First-principles data

Task: estimate the r2SCAN+D3(BJ) result for C6H8O2 [C2/c] (remark: doubtful: two programs disagree under rVV10).
Answer: unit-cell edge length b 3.807 Å and c-axis length 15.38 Å
Experiment gives C6H8O2 (C2/c) a = 20.01, b = 4.02, c = 15.82 Å (X-ray rotation and precession photographs, on the paper's own axes).

Task: estimate the DFT (PBEsol) result for Y2MgSe4 [Ama2] (remark: doubtful).
Answer: unit-cell edge length b 8.286 Å